Computed values

| Crystal | Symmetry | System | Theory | Remark | Result | observed |
|---|---|---|---|---|---|---|
| Cs₃KCd₂F₉ | P3̄m1, No. 164 | - | HSE06 | - | calculated energy gap for one spin direction 6.88 eV | - |
| Al₂Si₄O₁₀(O₂) | P1̄, No. 2 | - | r²SCAN+rVV10 | - | formation energy -2.90 eV atom⁻¹ | - |
| CsNa₂RhCl₆ | R3̄, No. 148 | cell parameters taken from CsAg₂RhCl₆ | DD-RSH-CAM | - | calculated E_g (direct) 6.792 eV | - |
| AgNO₃ | R3c, No. 161 | O-site F (FO), chemical potentials set by the host's decomposition products | r²SCAN with HSE06 band edges | - | ΔH_f (E_F = E_VBM + E_g/2) 1.64 eV | - |
| β-As2Te3 | R-3m | +2.25% biaxial strain in the (0001) plane | vdW-DF-C09 | - | volume 28.7 Å³/atom | unstrained As2Te3 (C2/m): volume = 28.47 Å³/atom (diffraction) |
| ordered MgTe₀.₂Se₀.₈ | I4̄m2, No. 119 | (100)-oriented surface, Mg₅TeSe₄ termination above Mg₅TeSe₄, from the bulk band edges | HSE06 | - | surface ionization energy 6.14 eV | - |
| Rh₃SnB | P4/mbm, No. 127 | - | r²SCAN | - | nearest-neighbour bond length d(Rh–B) 2.08 Å; nearest-neighbour bond length d(Rh–Sn) 2.63 Å | - |
| interface between YPd₃ and ZnO(0001̄) | - | - | r²SCAN | - | interface energy per unit area -0.42 J/m² | - |
| VSbO4 | I41/amd | - | r²SCAN | - | ρ 4.85 g/cm^3; cohesive energy E_c 5.07 eV atom⁻¹ | VSbO4 (P42/mnm): density = 5980 kg/m³ |
| Ca₃CuRhO₆ | C2/c, No. 15 | at a temperature of 600 K | r²SCAN | - | Λ_median of heat-carrying phonons 8.9 nm; median phonon group velocity (heat-carrying modes) 3.3 km/s; τ_median of heat-conducting phonons 2.5 ps | - |
| a-Hf₀.₈₁Si₀.₁Zr₀.₀₉O₂ | - | - | r²SCAN+rVV10 | a learned potential made the glass | minimum thermal conductivity at 300 K (Cahill-Pohl model) 0.95 W/(m K); high-temperature amorphous limit of thermal conductivity (Cahill–Pohl) 1.1 W/(m K); P-wave velocity V_P 4.94 km/s; transverse sound velocity v_t 2.58 km/s | - |
| cubic BaF₂(110) with a cubic CaO(100) overlayer, coincidence cell 2 | - | - | r²SCAN+rVV10 | - | separation work 0.487 J/m²; shortest film–substrate distance 2.44 Å; interface dipole potential step ΔV 0.794 eV | - |